When Li3Al(BO3)2 in P-1 (at 300 K) is calculated with r²SCAN, the cubic anharmonic force as a percentage of the harmonic force at classical thermal displacements is 14, the 4ph percentage of the scattering rate of heat-carrying modes is 13 and the off-diagonal contribution to lattice thermal conductivity in percent is 12. We ran r²SCAN on NaLiB2N2H10 in P-1, no. 2 and found that its bulk modulus divided by modulus of rigidity is 2.60, its longitudinal sound velocity is 4.77 km s⁻¹, its speed of sound (transverse waves) is 2.41 km s⁻¹, its vm is 2.70 km s⁻¹, its T_Debye is 390 K and its minimum lattice thermal conductivity is 1.3 W/mK. When the Mg-Ir-In compound Mg6Ir5In in Cmmm, no. 65 is calculated with r²SCAN, the average Bader volume of Mg is 5.0 Å³, the average Bader volume of Ir is 26.8 Å³ and the average Bader volume of In is 21.8 Å³. We ran r²SCAN on a neutral N vacancy in Ti3VN4 in Pm-3m (site 3d at 0.5 0 0, N-rich) and found that its ΔEf is 2.87 eV. We ran r²SCAN on the Y-Sc-In compound Y2ScIn3 in P4/mmm, no. 123 and found that its interband part of Im ε(ω) at a photon energy of 0.5 eV is 31, its interband part of Im ε(ω) at a photon energy of 0.75 eV is 38, its interband part of Im ε(ω) at a photon energy of 1 eV is 35, its interband part of Im ε(ω) at a photon energy of 1.25 eV is 39, its interband part of Im ε(ω) at a photon energy of 1.5 eV is 33 and its interband part of Im ε(ω) at a photon energy of 2 eV is 22. We ran r²SCAN on apatite-type NaSr3Gd(PO4)3F (T/K = 600) and found that its heat-carrier mean free path (median) is 6.1 nm, its median group velocity of heat-carrying phonons is 2.6 km s⁻¹ and its τ_median of heat-conducting phonons is 2.0 ps. We ran r2SCAN+rVV10+SOC on SrCaNBr in P-3m1 (on the lattice of SrCaNI) and found that its calculated Eg (direct) is 2.337 eV. We ran r2SCAN+rVV10 on Ca2BiAs in P4/mmm and found that its electric field gradient Vzz at Ca is -0.38 ×10²¹ V/m², its asymmetry parameter η of the Ca EFG tensor is 0.00, its absolute value of eQV_zz/h at the calcium nucleus is 0.370 MHz, its highest nuclear quadrupole resonance frequency of calcium is 0.079 MHz, its electric field gradient Vzz at Bi is -73.8 ×10²¹ V/m² and its asymmetry parameter η of the Bi EFG tensor is 0.00. We ran r²SCAN on the Pr-Co-Ga compound Pr2Co15Ga2 in R-3m, no. 166 and found that its net non-4f magnetic moment is 23.90 μB per formula unit, its magnetization excluding 4f moments is 1.10 T and its degree of spin polarisation at the Fermi energy in per cent (4f moments omitted) is -51. When the bismuth manganese tin oxide BiMnSnO6 in Pc, no. 7 is calculated with r2SCAN+U, the G is 70.5 GPa, the Young's modulus (Y) is 186 GPa, the Poisson's ratio is 0.32, the calculated density is 7.30 g/cm3, the B is 159 GPa and the elastic anisotropy (universal index) is 1.7. We ran PBEsol on Ca2Br7Cl in P1, no. 1 and found that its bulk modulus K is 15 GPa. When Fd-3m ZnGa2O4(111) on Pmn21 Cu2MgSiS4(110) is calculated with r2SCAN+rVV10 with HSE06 band edges, the valence band offset (ZnGa2O4 relative to Cu2MgSiS4) is -1.81 eV and the conduction band offset (ZnGa2O4 relative to Cu2MgSiS4) is -0.49 eV. When the lithium strontium indium chloride LiSrIn2Cl5 in Cmc2_1, no. 36 is calculated with r2SCAN+rVV10, the mean atoms-in-molecules (AIM) charge on Li is 0.90 e, the mean atoms-in-molecules (AIM) charge on Sr is 1.62 e, the mean atoms-in-molecules (AIM) charge on In is 0.80 e and the mean atoms-in-molecules (AIM) charge on Cl is -0.82 e. We ran r²SCAN on the (010) surface of ZrCuGa in Pnma (4.1 Å film) and found that its density of states N(E) averaged over approximately EF ± 0.2 eV is 0.820 states/eV per atom. We ran r2SCAN+rVV10 on a (010)-oriented surface of V-Mo compound V3Mo in Immm, no. 71 (12.8 Å thick layer) and found that its WF is 4.90 eV. Measurements on CdS (F-43m) find a = 5.83 Å (cF8) and a density of 4.82 g/cm³ (cubic). We ran HSE06 on zinc-blende CdS in F-43m and found that its a-axis length is 5.886 Å, its calculated density is 4.706 g/cm3, its average nearest-neighbour interatomic distance is 2.549 Å and its Cd–neighbour distance averaged over the 4 closest atoms is 2.549 Å. Experiment gives HfO2 (P21/c) a volume of 11.53 Å³/atom (diffraction). When cotunnite hafnium oxide is calculated with r²SCAN, the average volume per atom is 9.9 A^3/atom. We ran PBEsol on the yttrium scandium gallium nitride YSc2GaN4 in Pmm2, no. 25 (constrained to the YIn2GaN4 lattice) and found that its lowest optical phonon frequency at Γ (imaginary shown as negative) is 117.1 cm⁻¹. We ran HSE06 on Cs2LiCrO4 in Cc and found that its calculated band gap is 2.47 eV. Experimentally, CrSi2 (hexagonal, P6222) has a formation enthalpy of -100.5 kJ/mol (298 K). When chromium disilicide in P4/mmm, no. 123 is calculated with rVV10 (remark: not the ground state), the formation energy is -0.03 eV per atom. When a (001)-oriented surface of potassium tetraiodoaurate in P2_1/c, no. 14 (6.8 Å thick layer) is calculated with HISS, the valence band maximum below the vacuum level is 6.49 eV. We ran r2SCAN+rVV10 on amorphous Sb7Te79S14 (remark: a learned potential made the glass; its conductivities tend to be high) and found that its k_min(300 K) in the Cahill-Pohl model is 0.23 W/mK, its glass-limit thermal conductivity from Cahill's formula for T ≫ ΘD is 0.24 W/mK, its longitudinal speed of sound is 2.21 km s⁻¹ and its transverse sound velocity is 1.15 km s⁻¹. When a (0001)-oriented surface of neptunium trichloride in P6_3/m, no. 176 (6.3 Å thick layer) is calculated with r²SCAN, the largest atomic spin magnetic moment is 3.972 μ_B. When the iridium niobium sulfide IrNb3S6 in P6_322, no. 182 is calculated with r²SCAN, the density of electronic states at εF is 0.24 per eV per atom.